Computed values

C22H32CoN2O10 [P1] / r2SCAN+rVV10 / volume 8 Å³ per atom
Fe1 N1 [Pmmn, #59] / DFT (r2SCAN) / volume 12 Å³ per atom [observed: Fe1 N1 (F-43m): volume 9.99 Å³/atom (diffraction)]
Cu2 Pt1 Zn1 [Pmmn, #59] / DFT (r2SCAN) / volume 13 Å³ per atom
Al2 C3 O9 [P63/m, #176] / r2SCAN+rVV10 / volume 12 Å³ per atom
YScInN3 [Imm2] / PET-OMat-S+D3(BJ) (machine-learned potential) / volume 13 Å³ per atom
Al1 Ba1 In1 Po4 [I222, #23] / DFT (r2SCAN) / volume 40 Å³ per atom
C2 Nb1 W1 [Pmm2, #25], +3% strain applied along the [100] axis / DFT-PBEsol / volume 11 Å³ per atom
Fe2 Mn6 Ni1 Sc3 [R-3m, #166] / DFT-PBEsol / volume 13 Å³ per atom
Ir2 O1 S3 [Pnma, #62] / r2SCAN+rVV10 / volume 15 Å³ per atom
Ge4SeTe3 [Cmmm] / PET-MAD-S 1.6 (machine-learned potential) / volume 26 Å³ per atom
La2 Pt2 Sn1 [P4/mbm, #127] / DFT (r2SCAN) / volume 25 Å³ per atom
Li2NbOF5 [C2] / DFT (r2SCAN) / volume 16 Å³ per atom
CdZn2Se3 [P3m1], at 1.5 GPa / WC / volume 24 Å³ per atom
Ac1 Cl6 Fr2 Li1 [Fm-3m, #225] / r2SCAN+rVV10 / volume 32 Å³ per atom
MgPbF6 [R-3] / DFT-PBEsol / volume 14 Å³ per atom [observed: volume 13.88 Å³/atom (diffraction)]
Cd4SSe3 [P-4m2] / DFT-PBEsol / volume 27 Å³ per atom
BePo [P63mc] / r2SCAN+rVV10 / volume 25 Å³ per atom
Ba7SrO8 [P-6m2] / DFT-PBEsol / volume 19 Å³ per atom
Nb1 O12 P3 Zr1 [R3c, #161] / DFT (r2SCAN) / volume 15 Å³ per atom
La2MgSn [P4/mmm] / DFT (r2SCAN) / volume 30 Å³ per atom
ScTe5 [Cmcm] / r2SCAN+rVV10 / volume 34 Å³ per atom
Bi2 Mg15 Te12 [R-3, #148] / r2SCAN+rVV10 / volume 33 Å³ per atom
Bi1 Cu4 Sb1 Sn2 [P-6m2, #187], 2:2 superlattice / DFT-PBEsol / volume 19 Å³ per atom
Mo1 Ti4 [I4/m, #87], +0.5% strain applied along the [100] axis / DFT (r2SCAN) / volume 17 Å³ per atom